DFT results

InAg2Ca [P6_3/mmc]
functional: r2SCAN
length of lattice vector a: 4.791 angstrom
unit-cell edge length c: 9.129 angstrom
mass per unit volume: 6.782 g/cm3
avg. NN distance rNN: 2.929 angstrom
minimum nearest-neighbour distance: 2.879 angstrom

silver sesquioxide [Fdd2], +3% uniaxial strain along [001]
functional: HSE06
length of lattice vector a: 10.37 angstrom
b lattice parameter: 12.63 angstrom
unit-cell edge length c: 3.933 angstrom
mass per unit volume: 6.802 g/cm3
avg. NN distance rNN: 1.959 angstrom
shortest bond length from Ag to its first coordination sphere: 1.937 angstrom
experiment: Ag2O3 (Fdd2): a = 10.49, b = 12.869, c = 3.664 Å (diffraction, on the paper's own axes); unstrained Ag2O3 (Fdd2): density 7.084 g/cm³

Mg2Ni3As [R-3m]
functional: r2SCAN
length of lattice vector a: 4.994 angstrom
unit-cell edge length c: 11.19 angstrom
mass per unit volume: 6.177 g/cm3
avg. NN distance rNN: 2.485 angstrom

AlInSe3 [Cmc2_1], +3% biaxial strain in the (010) plane
functional: HSE06+D3
length of lattice vector a: 4.035 angstrom
b lattice parameter: 20.10 angstrom
unit-cell edge length c: 6.618 angstrom
mass per unit volume: 4.686 g/cm3
avg. NN distance rNN: 2.468 angstrom
shortest bond length from Al to its first coordination sphere: 2.387 angstrom

BaZrAs2O8 [C2/m], Ge substituting for As, 1 in 8
functional: HSE06
length of lattice vector a: 8.883 angstrom
b lattice parameter: 5.601 angstrom
unit-cell edge length c: 7.921 angstrom
average distance from the dopant site to its 4 nearest neighbors: 1.749 angstrom
relative change in mean atomic volume: 0.773 %

WMo3S6Te2 [Pm], Re substituting for Mo (site 1 of 3), 1 in 6
functional: r²SCAN+rVV10
length of lattice vector a: 5.630 angstrom
b lattice parameter: 3.251 angstrom
unit-cell edge length c: 13.13 angstrom
average distance from the dopant site to its 6 nearest neighbors: 2.494 angstrom
relative change in mean atomic volume: -0.287 %

InPtRh2 [P4/mmm]
functional: r2SCAN
length of lattice vector a: 4.024 angstrom
unit-cell edge length c: 3.815 angstrom

AlGa4PAs4 [R3m], -0.75% biaxial strain in the (0001) plane
functional: HSE06
length of lattice vector a: 3.959 angstrom
unit-cell edge length c: 48.99 angstrom
mass per unit volume: 4.769 g/cm3
avg. NN distance rNN: 2.420 angstrom
shortest bond length from Ga to its first coordination sphere: 2.407 angstrom
longest Ga bond length in the first coordination shell: 2.459 angstrom